Q: What does GGA-PBE give for Nb3Sb (Pm-3n)?
A: The volume is 18 Å³ per atom.
When it is measured, the volume is 18.19 Å³/atom (diffraction).

Q: What does r²SCAN give for ThCuSbO (P4/nmm)?
A: The volume is 19 Å³ per atom.

Task: estimate the r2SCAN+U result for CrTiF7 (Imma).
Answer: volume 14 Å³ per atom

Q: What does GGA-PBE give for TbNiGa (P-62m)?
A: The volume is 18 Å³ per atom.

Q: What does PET-MAD-S 1.6 (machine-learned potential) give for BaSn<sub>2</sub>Sb<sub>2</sub> (P-3m1)?
A: The volume is 36 Å³ per atom.

Q: What does GGA-PBEsol give for LiN<sub>3</sub> (R-3m)?
A: The volume is 11 Å³ per atom.

Task: estimate the Stillinger-Weber (force field) result for Zn2SeTe (P-4m2) (+0.5% biaxial strain in the (100) plane).
Answer: volume 26 Å³ per atom

Task: estimate the RPBE result for face-centered cubic Al (+0.5% uniaxial strain along [110]).
Answer: volume 17 Å³ per atom
Experiment gives unstrained Al (Fm-3m) a volume of 16.60 Å³/atom (diffraction).

Task: estimate the PBE+D4 result for rocksalt NaBr.
Answer: volume 27 Å³ per atom
In the lab, it shows a volume of 26.65 Å³/atom (305 K, diffraction).

Q: What does MACE-MPA-0+D3(BJ) (machine-learned potential) give for Ca3As2O8 (R-3m)?
A: The volume is 13 Å³ per atom.

Task: estimate the LDA result for WSi (P-6m2).
Answer: volume 14 Å³ per atom

Task: estimate the r2SCAN+rVV10 result for Na3PO2S2 (Pca21).
Answer: volume 18 Å³ per atom
Experiment gives Na3PO2S2 (Pbca) a volume of 18.17 Å³/atom (diffraction).

Task: estimate the HSE result for SrH<sub>2</sub> (P4<sub>2</sub>/mnm).
Answer: volume 20 Å³ per atom
Experiment gives SrH2 (Pnma) a volume of 14.93 Å³/atom (293 K, diffraction).

Task: estimate the LDA result for GaB<sub>2</sub>N<sub>2</sub>P (I-4m2) (+3.6% biaxial strain in the (001) plane).
Answer: volume 10 Å³ per atom

Q: What does r²SCAN give for hexagonal NiSe (P63/mmc)?
A: The volume is 15 Å³ per atom.
Experimentally, NiSe (P63/mmc) has a volume of 15.51 Å³/atom (diffraction).

Q: What does r²SCAN give for MnRhPd (I4mm)?
A: The volume is 14 Å³ per atom.

Q: What does r²SCAN give for K<sub>7</sub>Au<sub>2</sub>O<sub>3</sub>I<sub>3</sub> (Amm2)?
A: The volume is 28 Å³ per atom.

Q: What does GGA-PBEsol give for B1 LiF?
A: The volume is 8 Å³ per atom.
Experiment gives it a volume of 8.17 Å³/atom (diffraction).

Task: estimate the r2SCAN+rVV10 result for LiAgMgI4 (I-4).
Answer: volume 36 Å³ per atom

Q: What does r2SCAN+D3(BJ)-ATM give for Mo<sub>2</sub>IrCu (Pmm2)?
A: The volume is 14 Å³ per atom.

Q: What does GGA-PBE give for C14 ReBe<sub>2</sub>?
A: The volume is 10 Å³ per atom.

Task: estimate the r2SCAN+rVV10 result for Ba<sub>2</sub>P<sub>2</sub>Se<sub>6</sub> (P2<sub>1</sub>/c).
Answer: volume 29 Å³ per atom
In experiments on it, the volume is 28.68 Å³/atom (diffraction).

Task: estimate the GGA-PBEsol result for antifluorite Li<sub>2</sub>Se (at 3 GPa).
Answer: volume 16 Å³ per atom
In the lab, Li2Se (Fm-3m) at ambient pressure shows a volume of 18.05 Å³/atom (diffraction).

Task: estimate the HSEsol result for CuCdBS<sub>3</sub> (P1).
Answer: volume 17 Å³ per atom

Q: What does r²SCAN give for BaLaAl2O6 (P4/mmm)?
A: The volume is 11 Å³ per atom.

Task: estimate the r²SCAN result for KNaAg<sub>2</sub>Cl<sub>4</sub> (Cmmm).
Answer: volume 23 Å³ per atom

Task: estimate the r²SCAN result for FeRhAl<sub>2</sub> (I4/mmm).
Answer: volume 13 Å³ per atom

Task: estimate the PET-OMat-S (machine-learned potential) result for Ag<sub>5</sub>Ge<sub>2</sub> (R-3m) (+1% biaxial strain in the (10-10) plane).
Answer: volume 19 Å³ per atom

Task: estimate the r2SCAN+rVV10 result for RuPo<sub>2</sub> (R3).
Answer: volume 27 Å³ per atom

Q: What does GGA-PBEsol give for TiTa<sub>2</sub>VC<sub>4</sub> (P4/mmm)?
A: The volume is 10 Å³ per atom.

Task: estimate the PET-OMat-S (machine-learned potential) result for Co3PdB2 (Fmm2) (-1.5% uniaxial strain along [001]).
Answer: volume 9 Å³ per atom

Task: estimate the MACE-MPA-0 (machine-learned potential) result for RuRhAgCu (F-43m).
Answer: volume 15 Å³ per atom